Calculated properties

According to r²SCAN+U+rVV10, SrMnI4 [C2/m] has an energy above the hull (EAH) of 43 meV atom⁻¹, a mass per unit volume of 4.54 g cm⁻³ and a formation enthalpy with spin-orbit coupling of -1.336 eV atom⁻¹.

According to r2SCAN meta-GGA, orthorhombic SrSnS$_{3}$ (strontium tin sulfide) [Cmcm, no. 63] (at 600 K) has a phonon thermal conductivity along the a axis of 2.5 W/m·K, a lattice thermal conductivity along the b axis of 1.3 W/m·K and a κ$_{lat}$ (c axis) of 1.9 W/m·K.

According to r2SCAN meta-GGA, tetragonal Zr-Ti-Pd compound ZrTi$_{4}$Pd$_{5}$ [P4/mmm, no. 123] has a magnetization M of 0.00 μ_B/atom.

In the lab, BaGa2Si2O8 (C2/c) shows a volume of 14.66 Å³/atom (diffraction). At the HSEsol level, BaGa2Si2O8 [C2/c] shows an atomic volume of 14.5 Å³ per atom.

At the r²SCAN+rVV10 level, Ccce AuSn$_{4}$(001) on top of R$\bar{3}$m Bi$_{2}$Te$_{3}$(0001) (remark: this method failed a lab check: work of separation) shows a work of separation (WoS) of 0.38 J m⁻².

At the the Boltzmann equation for a metal (r²SCAN, scaled by Ziman's formula, with PBEsol's spin-orbit correction) level, rhombohedral Lu$_{2}$TlC (lutetium thallium carbide) [R$\bar{3}$m, no. 166] (spin-orbit: if heavy) shows a ρ$_{ph}$(77 K) from Ziman's formula (r2SCAN, with any SOC correction) of 6.72 μΩ·cm.

At the PET-MAD-S 1.6 (machine-learned potential) level, CaYPt2 [P4/mmm] shows a lowest zone-centre optic mode frequency (negative when imaginary) of 69.15 cm^-1.

According to r²SCAN+rVV10, the 121Sb Mössbauer parameters of B2 thorium monoantimonide has an isomer shift (IS) at the Sb site relative to InSb of 1.25 mm/s and a Mössbauer quadrupole coupling of antimony of 0.00 mm/s.

At the r2SCAN meta-GGA level, orthorhombic InBP$_{2}$ [Pmc2$_{1}$, no. 26] (on the lattice of GaBP2) (remark: doubtful: the gap is so narrow that the bands may be crossed or inverted) shows a calculated min. direct gap of 0.036 eV.

At the r2SCAN meta-GGA level, tetragonal Zr-Co-Zn compound ZrCoZn$_{5}$ [P4/mmm, no. 123] (remark: metallic, and in good metals electrons carry most of the heat) shows a bulk/shear modulus ratio of 1.99, a longitudinal sound velocity of 4.88 km s⁻¹, a v$_{t}$ of 2.68 km s⁻¹, an average acoustic velocity of 2.99 km s⁻¹, a T$_{Debye}$ of 354 K and a minimum lattice thermal conductivity of 0.91 W/m·K.

According to r²SCAN shifted to the HSE06 gap, trigonal cadmium metaarsenate [P$\bar{3}$1m, no. 162] has a direct absorption edge (α = 1 μm⁻¹) of 4.70 eV, a calculated absorption onset relative to the band gap of 0.50 eV, a direct absorption edge (α = 10 μm⁻¹) of 5.70 eV, a direct contribution to the absorption coefficient at 589 nm of 0.00 per μm and an ideal PCE at 0.5 μm absorber thickness (direct transitions only) of 0.0 %.

According to r2SCAN meta-GGA, orthorhombic Er$_{2}$ReB$_{6}$ (erbium rhenium boride) [Pbam, no. 55] has a V$_{zz}$ at the Re nucleus of 10.6 ×10²¹ V/m², an EFG asymmetry (Re) of 0.24, a Re quadrupolar coupling magnitude of 497 MHz and a frequency of the uppermost Re NQR line of 147 MHz.

At the r2SCAN meta-GGA level, orthorhombic Mn-Co-Zn compound MnCo$_{3}$Zn$_{2}$ [Cmmm, no. 65] shows a plasma energy of 4.40 eV, a √⟨v_F²⟩ of 3.62 ×10⁵ m/s, an interconnect figure of merit ρλ of 12.3 ×10⁻¹⁶ Ω m², a lowest plasma frequency ω$_{p}$ of 3.97 eV, a max. plasma freq. of 5.00 eV and a product of bulk resistivity and mean free path (ρ$_{0λ}$) along the optimal axis of 9.93 ×10⁻¹⁶ Ω m².

According to MACE-MPA-0 (machine-learned potential), orthorhombic Au-Pt compound Au$_{2}$Pt [Immm, no. 71] (on the lattice of Rh2Pt) has a lowest zone-centre optic mode frequency (negative when imaginary) of 112.7 cm^-1.

According to r²SCAN+rVV10, rhombohedral Rb$_{3}$SbTe$_{4}$ [R3c, no. 161] has an atomic volume of 41.6 Å³ per atom.

At the r²SCAN+D3(BJ) level, monoclinic TiPt$_{2}$Se$_{6}$ (titanium platinum selenide) [C2/m, no. 12] shows an average Ti-site bond length (6 nearest neighbors) of 2.565 angstrom.

At the r²SCAN+rVV10 level, orthorhombic K$_{2}$SnHCl$_{5}$ [Cmc2$_{1}$, no. 36] shows an energy above the hull (EAH) of 64 meV atom⁻¹, a cohesive energy of 3.13 eV atom⁻¹, a mass per unit volume of 2.68 g cm⁻³ and a formation enthalpy with spin-orbit coupling of -1.548 eV atom⁻¹.

According to r²SCAN+rVV10, F$\bar{4}$3m InAs(110) on top of F$\bar{4}$3m ZnTe(110) has a work of separation (WoS) of 1.11 J m⁻², a shortest distance across the interface of 2.42 angstrom and an interfacial dipole of -0.0772 eV.

According to r²SCAN+rVV10, R$\bar{3}$m Ba$_{2}$PCl(10$\bar{1}$4) on top of Fm$\bar{3}$m PbSe(110) has a work of separation (WoS) of 0.703 J m⁻², a shortest distance across the interface of 2.58 angstrom and an interfacial dipole of -1.35 eV.

According to r²SCAN+rVV10, amorphous Si42Al34Mg24 oxide (remark: a learned potential made the glass) has a minimum thermal conductivity κ$_{min}$ at 300 K from the Cahill model of 1.2 W/m·K, a high-T Cahill-Watson-Pohl minimum thermal conductivity of 1.5 W/m·K, a longitudinal acoustic velocity of 6.59 km s⁻¹ and a S-wave velocity of 3.81 km s⁻¹.

According to HSE06 hybrid DFT, triclinic C$_{7}$H$_{10}$Al$_{3}$FNO$_{12}$P$_{3}$ [P$\bar{1}$, no. 2] has a calculated E$_{g}$^dir of 5.19 eV and a calculated E$_{g}$^SOC of 5.19 eV.

According to optB86b-vdW, MoPt2 [I4/mmm] (remark: doubtful: the average over energy may be far from the value at the Fermi level itself, and can even change the other way) has a mean density of states in a window of roughly ±0.2 eV centred on E$_{F}$ of 0.786 states/eV per atom.

According to r2SCAN meta-GGA, a (0001)-oriented trigonal Ru-Ir compound RuIr$_{2}$ surface [P$\bar{3}$m1, no. 164] (Ir termination above Ru) has an isotropic surface stress f (tensile positive) of 4.3 N/m.

According to r²SCAN+rVV10, a (0001)-oriented surface of hexagonal BaPdSb (barium palladium antimonide) [P$\bar{6}$m2, no. 187] (half a layer of Ba termination above PdSb) has a surface energy of 0.99 J m⁻².